Simulation summary

At the BEEF-vdW level, AuAgNi8La4Sb6 (space group I-42m) shows a density of states within about 0.4 eV of the Fermi level of 0.581 states/eV per atom. At the r2SCAN level, RhGaF6 (space group R-3) (temperature: 300 K) shows a cubic forces at classical thermal displacements percent of harmonic of 17, a four phonon percent of heat carrying phonons scattering of 6 and a tunnelling percent of conductivity of 2. At the r2SCAN+U level, Mn3CuLa4O12 (space group P-1) shows an energy of formation of -2.9 eV per atom. At the r2SCAN level, Ba4YRe2O12 (space group R-3m) shows a net moment of 0.1 μB per atom. According to rVV10, C18H10Cl2 (space group P-1) (2 GPa) (remark: doubtful: the cell isn't fully relaxed) has a hole mass (harmonic mean over directions) of 2.374 m_e. At the r2SCAN level, Al2GaY2 (space group C2/m) shows a bulk modulus of 75 GPa. According to r2SCAN+rVV10, R-3c GaF3(10-11) on R-3c Ga2O3(10-11), fit 3 has a work of separation of 1.51 J/m², a shortest distance across of 1.88 Å and an interface dipole of 1.06 eV. According to r2SCAN+rVV10, BaNa4Si2Se6 (space group C2) has a field gradient Vzz (Ba) of -1.51 ×10²¹ V/m², a field gradient's asymmetry (Ba) of 0.78, a quadrupole coupling size (Ba) of 8.64 MHz, a highest NQR line (Ba) of 4.74 MHz, a field gradient Vzz (Si) of -2.97 ×10²¹ V/m² and a field gradient's asymmetry (Si) of 0.17. According to G0W0@r2SCAN, GaZn3Cu4 (space group Im-3m) has a lifetime of electrons at 2 eV by G0W0 of 27.8 fs, an inelastic mean free path of electrons at 2 eV by G0W0 of 28.2 nm, an inelastic mean free path of electrons at 5 eV by G0W0 of 5.9 nm, a lifetime of holes at 2 eV by G0W0 of 15.6 fs and an inelastic mean free path of holes at 2 eV by G0W0 of 8.9 nm. At the BLYP level, LaRu4Sb12 (space group Im-3) shows an isotropic shear modulus of 43.1 GPa, an isotropic Young's modulus of 109 GPa, an isotropic Poisson's ratio of 0.261, an elastic constant C11 of 154 GPa, an elastic constant C12 of 37.3 GPa and an elastic constant C13 of 37.3 GPa. As measured, it has a C11 of 167.6 GPa (single crystal, 77 K, ultrasound). At the r2SCAN+U level, NiRbAsF6 (space group P3) shows an electron mass (in the ab plane) of 14 m_e and an electron mass (along c) of 21 m_e. According to r2SCAN+U shifted to the HSE06 gap, Ca2ScMoO6 (space group C2/m) has a calculated onset above band gap of 1.14 eV, an onset of direct absorption at 10 per μm of 3.24 eV, a direct absorption at 589 nm of 0.60 per μm and an efficiency of an ideal solar cell 0.5 μm thick by direct absorption of 9.7 %. According to HSE06 + SOC, mobile holes (h⁺) in WCa2O5 (space group C2) has a Seebeck coefficient at 300 K (doping 1e+18 per cm³) of 679 μV/K, a Seebeck coefficient at 300 K (doping 1e+19 per cm³) of 481 μV/K, a Seebeck coefficient at 300 K (doping 1e+20 per cm³) of 286 μV/K and a Seebeck coefficient at 300 K (doping 1e+21 per cm³) of 121 μV/K. At the PBEsol+DMFT level, AlRh2Mn (space group P4/mmm) shows a largest lasting moment of a d shell in the paramagnet of 3.782 μB and a largest instantaneous moment of a d shell of 3.914 μB. According to r2SCAN, Cu3RbS2 (space group C2/m) has a mean Bader basin volume (Rb) of 26.0 Å³, a mean Bader basin volume (Cu) of 12.8 Å³ and a mean Bader basin volume (S) of 23.6 Å³. According to r2SCAN, kasolite (PbUSiO6·H2O) has an electrons per atom (filled shells, Pb 6s) of 1.9, a band centre from the valence band top (filled shells, Pb 6s) of -5.02 eV, an electrons per atom (filled shells, Pb 6p) of 0.8, a band centre from the valence band top (filled shells, Pb 6p) of -2.99 eV, an electrons per atom (filled shells, U 6d) of 1.7 and a band centre from the valence band top (filled shells, U 6d) of -3.69 eV. At the MACE-MPA-0 (machine-learned potential) level, Hf2Nb2WC5 (space group R3m) shows a lowest optical phonon at the zone centre (negative if imaginary) of 59.60 cm⁻¹. According to r2SCAN+U shifted to the HSE06 gap, WMnLaSrO6 (space group I-4) has a calculated onset above band gap of 0.67 eV, an onset of direct absorption at 10 per μm of 3.87 eV, a direct absorption at 589 nm of 1.2 per μm and an efficiency of an ideal solar cell 0.5 μm thick by direct absorption of 17.1 %. At the r2SCAN level, Al2ScGe2 (space group P-3m1) shows a shear modulus of 39 GPa and a Young's modulus of 100 GPa. At the r2SCAN+rVV10 level, Al–La–O glass (28.8 at.% Al, 11.2 at.% La and 60 at.% O) (remark: a learned potential made the glass) shows a density of 4.288 g/cm³, a Young's modulus of 119.144 GPa, a mean coordination of the cations of 5.229, a mean bond length of 2.080 Å and a formation energy of -3.396 eV/atom. According to r2SCAN, neodymium aluminium borate (space group C2/c) (temperature: 300 K) has a lattice thermal conductivity (a) of 8.2 W/(m K), a lattice thermal conductivity (b) of 9.3 W/(m K) and a lattice thermal conductivity (c) of 5.5 W/(m K). At the r2SCAN level, PdRu6V5 (space group Immm) shows a Curie temperature of 146 K, a mean field temperature of 168 K and a Curie Weiss temperature of 158 K. According to PET-OMAD-S (machine-learned potential), BaCaCdSb2 (space group Cmc21) (+3% uniaxial strain along [100]) has a volume of 32 Å³ per atom. At the HSE06 level, VCaF6 (space group P-1) shows an electronic permittivity of 2.16, a refractive index of 1.47, a birefringence of 0.013, a reflectance below the gap of 0.036 and an electronic polarisability of 8.01 Å³ per formula unit.